According to PBEsol + spin-orbit coupling, PtTe [R-3m] has a superconducting gap of 0.063 meV, a London penetration depth of 41 nm, a coherence length of 1800 nm, a Sommerfeld coefficient with phonon enhancement of 3.3 mJ/(K² mol of formula units), a states of both spins at Fermi level of 0.47 per eV per atom and a plasma energy of 5.9 eV. In experiments on PtTe (R-3m), the Sommerfeld coefficient is 3 mJ/(mol K²) (from 0.63 to 2.3 K, from the heat capacity, on a single crystal).

At the r²SCAN level, zirconium dodecaboride (ZrB12) [Fm-3m] shows a superconducting gap of 0.81 meV, a gap spread of 11 %, a London penetration depth of 39 nm, a coherence length of 180 nm, a Sommerfeld coefficient with phonon enhancement of 4.9 mJ/(K² mol of formula units) and a states of both spins at Fermi level of 0.09 per eV per atom. As measured, ZrB12 (Fm-3m) has a Sommerfeld coefficient of 4.4 mJ/(mol K²) (at low temperatures, from the heat capacity, on a single crystal).

According to r²SCAN, MgCu2-type lanthanum dialuminide has a superconducting gap of 0.48 meV, a gap spread of 21 %, a London penetration depth of 67 nm, a coherence length of 120 nm, a Sommerfeld coefficient with phonon enhancement of 7.0 mJ/(K² mol of formula units) and a states of both spins at Fermi level of 0.60 per eV per atom. Measurements on it find a Sommerfeld coefficient of 11.01 mJ/(mol K²) (cubic Laves, specific heat).

According to r²SCAN, C15 LaMg2 [Fd-3m] has a superconducting gap of 0.15 meV, a gap spread of 30 %, a London penetration depth of 72 nm, a coherence length of 380 nm, a Sommerfeld coefficient with phonon enhancement of 8.0 mJ/(K² mol of formula units) and a states of both spins at Fermi level of 0.73 per eV per atom. When it is measured, the Sommerfeld coefficient is 12.69 mJ/(mol K²).

According to r²SCAN, L12 LuGa3 has a superconducting gap of 0.39 meV, a gap spread of 27 %, a London penetration depth of 33 nm, a coherence length of 320 nm, a Sommerfeld coefficient with phonon enhancement of 6.6 mJ/(K² mol of formula units) and a states of both spins at Fermi level of 0.43 per eV per atom. Experimentally, it has a Sommerfeld coefficient of 8.52 mJ/(mol K²) (below 8 K, from the heat capacity, on a single crystal).

According to r²SCAN, BaPtSb [P-6m2] has a superconducting gap of 0.28 meV, a gap spread of 40 %, a London penetration depth of 59 nm, a coherence length of 270 nm, a Sommerfeld coefficient with phonon enhancement of 6.8 mJ/(K² mol of formula units) and a states of both spins at Fermi level of 0.57 per eV per atom. In the lab, it shows a Sommerfeld coefficient of 6.87 mJ/(mol K²) (by heat capacity, on single crystals).

At the r²SCAN level, full-Heusler Ni2ZrSn shows a superconducting gap of 0.45 meV, a gap spread of 52 %, a London penetration depth of 65 nm, a coherence length of 120 nm, a Sommerfeld coefficient with phonon enhancement of 8.1 mJ/(K² mol of formula units) and a states of both spins at Fermi level of 0.49 per eV per atom. In experiments on it, the Sommerfeld coefficient is 8.36 mJ/(mol K²) (Heusler).

According to r²SCAN, LaCuSb2 [P4/nmm] has a superconducting gap of 0.11 meV, a gap spread of 120 %, a London penetration depth of 51 nm, a coherence length of 940 nm, a Sommerfeld coefficient with phonon enhancement of 5.5 mJ/(K² mol of formula units) and a states of both spins at Fermi level of 0.39 per eV per atom. Measurements on LaCuSb2 (P4/nmm) find a Sommerfeld coefficient of 4.64 mJ/(mol K²) (by relaxation calorimetry, on a single crystal).